Measured properties

KAlO2 (Pbca, 64 atoms per cell, diffraction) was studied experimentally, and its cell volume equals 918.6 Å³. C10H6N2S3 (P21, Z = 2, 293 K, diffraction) was studied experimentally, and its cell volume equals 521.9 Å³.